DFT results

compound & space group & case & lab value & method & result \\
\hline
AgCuAsO$_{4}$ & I-4 & silver-site cadmium, sublattice concentration 1/4 & - & PBEsol & ΔE$_{sub}$ -1.7 eV \\
ordered Mg$_{0.5}$Cd$_{0.25}$Zn$_{0.25}$Se & R3m & - & - & PBEsol & softest optical mode frequency at q = 0 (negative if unstable) 28.71 cm⁻¹ \\
PbAlCl$_{5}$ & C2/c & - & - & r²SCAN + SOC & hole-band spin splitting 0.00 meV; valence-band spin-splitting coefficient α 0.00 eV Å; energy separation of the spin-split conduction bands 0.00 meV; CB spin-splitting coefficient α 0.00 eV Å \\
orthorhombic PrBO$_{3}$ & - & - & - & r²SCAN & V$_{zz}$ at the B nucleus 2.73 ×10²¹ V/m²; (V$_{xx}$ − V$_{yy}$)/V$_{zz}$ at the B site 0.04; size of the B NMR quadrupolar coupling C$_{Q}$ 2.68 MHz; frequency of the uppermost B NQR line 1.34 MHz \\
MgAgGa4 & F-43m & - & - & r²SCAN & spectral position of the reflectivity minimum 520 nm; reflectivity at the bottom of the spectral dip 72 % \\
rhombohedral YRhF6 (yttrium rhodium fluoride) & R-3, No. 148 & - & - & r²SCAN & highest polar LO phonon frequency 631 cm⁻¹ \\
SnBrI & C2/m & - & - & vdW-DF & theoretical E$_{g}$ (direct) 2.073 eV \\
Sc$_{3}$Au$_{2}$Cu(101) surface & P4/mmm & 12.6 Å thick & - & r²SCAN & average nearest-neighbor distance ⟨d$_{NN}$⟩ 2.776 angstrom; extent of the slab's atomic coordinates along the surface normal 11.56 angstrom; shortest interatomic distance 2.671 angstrom \\
Hg2CdI4 & I-42m & - & - & r²SCAN+rVV10 & enthalpy of formation -0.4 eV/atom \\
Ca2CmTaO6 & Pc & - & - & r²SCAN & Cm magnetic moment 6.35 μB \\
CaInBr$_{6}$ & Fm-3m & - & - & r²SCAN & density of states within about 0.2 eV of the Fermi energy 1.063 states/eV per atom; VRH shear modulus G 7.39 GPa; isotropic Young's modulus in the Voigt–Reuss–Hill (VRH) scheme 20.01 GPa; c$_{11}$ 55.79 GPa; c$_{12}$ 6.17 GPa; c$_{44}$ 2.24 GPa \\
ZrPd$_{7}$ & I4/mmm & - & - & r²SCAN & mean Bader charge on zirconium atoms 1.84 e; mean Bader charge on palladium atoms -0.26 e \\
TlNiGaF$_{6}$ & P312 & - & - & optB88-vdW & largest atomic spin magnetic moment 1.682 μB \\
BaCaTe4 & P4/nbm & - & - & r²SCAN+rVV10 and r²SCAN & electron–LO-phonon coupling constant α$_{e}$ 0.892; e⁻ polaron binding energy 17 meV; polaron-renormalized electron effective mass 0.54 m_0; Fröhlich coupling constant α for holes 0.734; polaron binding energy E$_{p}$ (holes) 14 meV; polaron-renormalised hole mass 0.41 m_0 \\
Co4Ni7Rh & P-1 & - & - & r²SCAN & volume per atom 11 Å³ per atom \\
gasparite-(La) (LaAsO$_{4}$) & - & (001) surface, O termination above 2 O, from the bulk band edges & - & HSE06 & surface ionization potential 8.7 eV \\
Na$_{2}$W$_{2}$O$_{7}$ & Cmc2$_{1}$ & - & - & r²SCAN & electronic dielectric constant 4.30; ε$_{0}$ − ε$_{∞}$ 89.4; index of refraction 2.07; birefringence magnitude 0.270; reflectance in the transparent region below the gap 0.122; electronic polarizability α$_{e}$ 17.3 Å³ per formula unit \\
K$_{2}$LiVBr$_{6}$ & C2/m & - & - & r²SCAN+U+rVV10 & magnetic ordering temperature in the mean-field approximation 6.0 K; Curie–Weiss temperature -2.6 K; magnon band width 2.3 meV; maximum magnon velocity 1.1 km s⁻¹; spin-wave velocity along the slowest direction 0.08 km s⁻¹ \\
hexagonal Y4AuN3 (yttrium gold nitride) & P6_3/mmc, No. 194 & - & - & r²SCAN & DOS at E$_{F}$ with SOC 0.25 per eV per atom \\
CaCO$_{3}$ & P321 & - & CaCO3 (R-3c): longitudinal speed of sound = 6.53 km/s (Voigt-Reuss-Hill average of measured elastic constants); CaCO3 (calcite, R-3c): transverse speed of sound = 3.421 km/s (298 K, Hill average from measured single-crystal stiffnesses, ultrasonic pulse), Debye temperature = 498.6 K (single crystal, 298 K, from elastic constants, Hill average from single-crystal elastic constants, ultrasonic pulse) & r²SCAN & ratio of bulk to shear moduli (K/G) 3.01; longitudinal wave velocity 6.66 km s⁻¹; transverse sound velocity 3.20 km s⁻¹; mean sound speed 3.59 km s⁻¹; Debye temperature θ$_{D}$ 463 K; minimum lattice thermal conductivity κ$_{min}$ 1.4 W/(m K) \\
HfTi4Bi4 & I4/m & - & - & r²SCAN & volume per atom 24 Å³ per atom \\
MgNi4Ag & F-43m & - & - & r²SCAN & real part of the dielectric function at 633 nm -9.3; imaginary part of the dielectric function at 633 nm 18 \\
MgZrSe$_{3}$ & P2$_{1}$/m & - & - & r²SCAN+rVV10 & density ρ 4.87 g/cm^3; decomposition energy (negative if stable) 59 meV per atom; cohesive energy 4.65 eV/atom \\
Y$_{2}$ZnSe$_{4}$ spinel & - & - & - & HSE06 + SOC & intrinsic conductivity per unit relaxation time (σ/τ) at T = 600 K 0.00057 ×10¹⁸ per Ω m s; intrinsic conductivity per unit relaxation time (σ/τ) at T = 900 K 0.019 ×10¹⁸ per Ω m s \\